First-principles data

Q: What does GGA-PBEsol give for ordered Mg0.5Cd0.25Hg0.25S0.5Se0.5 (Pmm2, orthorhombic) ((010) biaxial strain, ε = -1.5%)?
A: The lowest optical phonon at the zone centre (negative if imaginary) is 30.23 cm⁻¹.

Q: What does r2SCAN+SOC give for electron transport in VAgBaS4 (P21/m, monoclinic) (remark: The undoped crystal's own electrons and holes change the coefficient by 10 μV/K or more up to 10¹⁸ per cm³ at 900 K, and the second set's often at heavier doping and lower temperature too. Those values hang on the gap, and on giving electrons and holes the same relaxation time. r2SCAN usually makes a gap too narrow)?
A: The highest power factor over relaxation time (300 K) is 6.7 ×10¹⁰ W/(m K² s), the highest power factor over relaxation time (600 K) is 16 ×10¹⁰ W/(m K² s) and the highest power factor over relaxation time (900 K) is 20 ×10¹⁰ W/(m K² s).

Task: estimate the r2SCAN+rVV10 result for NbAsSe3 (Pnma, orthorhombic).
Answer: band centre from the Fermi level (filled shells, Se 4p) -3.45 eV

Task: estimate the r²SCAN result for AlMgYGe2 (P3m1, trigonal).
Answer: plasma energy 1.7 eV, root mean square Fermi speed 0.39 ×10⁶ m/s, coupling weighted logarithmic mean phonon energy 19 meV, coupling weighted root mean square phonon energy 23 meV, lambda times mean square phonon energy 100 meV² and phonon energy below which half of lambda lies 19 meV

Task: estimate the r²SCAN result for the (1 0 4) Ir4Ge5 surface (P-4c2, tetragonal) (outermost layer Ge, subsurface Ge and Ge, from the bulk band edges).
Answer: surface electron affinity 4.46 eV

Q: What does HSE06+SOC give for electron transport in Se2S (C2, monoclinic)?
A: The Seebeck coefficient at 900 K (doping 1e+18 per cm³) is -702 μV/K, the Seebeck coefficient at 900 K (doping 1e+19 per cm³) is -504 μV/K, the Seebeck coefficient at 900 K (doping 1e+20 per cm³) is -313 μV/K and the Seebeck coefficient at 900 K (doping 1e+21 per cm³) is -159 μV/K.

Task: estimate the HSE06 result for BAlAs2 (Pmm2, orthorhombic) ((001) biaxial strain, ε = +1.5%).
Answer: lowest optical phonon at the zone centre (negative if imaginary) 79.36 cm⁻¹

Task: estimate the r2SCAN+rVV10 shifted to the HSE06 gap result for C9H8AgN5O3S2 (P21, monoclinic).
Answer: refractive index at long wavelengths 1.87, electronic permittivity 3.52, refractive index at 589 nm 1.93, birefringence at long wavelengths 0.282, birefringence at 589 nm 0.316 and Abbe number 23

Task: estimate the r²SCAN result for a neutral Al vacancy in MoAl12 (Im-3) (Al-rich).
Answer: unrelaxed formation energy 1.92 eV and change of net moment 0.0 μB

Q: What does r2SCAN+rVV10 give for UFr2Se4 (I4/mmm, tetragonal)?
A: The electrons per atom (filled shells, U 6d) is 3.0, the electrons per atom (filled shells, U 5f) is 2.8, the band centre from the valence band top (filled shells, U 5f) is -1.30 eV, the electrons per atom (filled shells, Se 4p) is 4.5 and the band centre from the valence band top (filled shells, Se 4p) is -1.73 eV.

Task: estimate the r2SCAN+rVV10 with HSE06 band edges result for arsenic at the tellurium position in BiSiTe3 (P-31m, trigonal) (at the allowed chemical potentials that minimize its formation energy).
Answer: formation energy with Fermi level in mid gap 0.31 eV

Q: What does r²SCAN give for Fe4Pt3Au (P4/mmm)?
A: The largest atomic moment is 3.26 μB, the magnetisation is 1.43 T, the size of the spin polarisation at Fermi level is 53 % and the lead of parallel spins over the best other order is 43 meV per magnetic atom.

Task: estimate the GFN1-xTB (tight binding) result for δ′-dititanium nitride ((001) biaxial strain, ε = +2%).
Answer: volume 12.4 Å³ per atom
Experiment gives unstrained Ti2N (I41/amd) a volume of 12.58 Å³/atom (diffraction).

Task: estimate the r²SCAN result for Ga2Ru2La7 (Imm2, orthorhombic).
Answer: states at the Fermi level 0.60 per eV per atom

Q: What does r2SCAN+U give for manganese metasilicate (Pbcn, orthorhombic)?
A: The distance to the next valence band of its spin is 0.00 eV.

Task: estimate the GGA-PBEsol result for Rb2PdCl3I (Amm2).
Answer: shear modulus (Hill average) 7.04 GPa, Young's modulus (Hill average) 17.67 GPa, Poisson's ratio (Hill average) 0.256, longitudinal speed of sound in a polycrystal 2.444 km/s, transverse speed of sound in a polycrystal 1.400 km/s and elastic Debye temperature 143.3 K

Q: What does r²SCAN give for Zn2Mg4La (Pnnm, orthorhombic)?
A: The formation energy is -0.19 eV per atom.

Q: What does r²SCAN give for the (0001) Al2EuGe2 surface (P-3m1, trigonal) (outermost layer Al, subsurface Ge)?
A: The tensile surface stress averaged over directions is 0.4 N/m.

Task: estimate the r²SCAN result for MgIr2Ge (P4/mmm).
Answer: colour CIELAB (L*) 75, colour CIELAB (a*) 0.00, colour CIELAB (b*) -1 and colour CIELAB (C*) 1

Task: estimate the a learned potential result for amorphous aluminum silicon oxide (Si/(Al+Si) = 0.26).
Answer: density 2.739 g/cm³, number density 81.315 atoms/nm³ and mean coordination of the cations 4.320

Task: estimate the r²SCAN result for RhNi6Fe5 (Cmmm, orthorhombic).
Answer: field gradient Vzz (Rh) 2.05 ×10²¹ V/m² and field gradient's asymmetry (Rh) 0.62

Task: estimate the r²SCAN result for the Zr2Ag–diamond (111) interface.
Answer: interface energy 1.92 J/m²

Q: What does r²SCAN give for Ca2YPd2 (P4/mbm)?
A: The width of hyperbolic range is 0.00 eV and the mean interband ε2 from 800 to 2500 nm is 33.

Q: What does r²SCAN give for β-aluminum titanate (at T = 600 K)?
A: The cubic forces at classical thermal displacements percent of harmonic is 17, the four phonon percent of heat carrying phonons scattering is 14 and the tunnelling percent of conductivity is 20.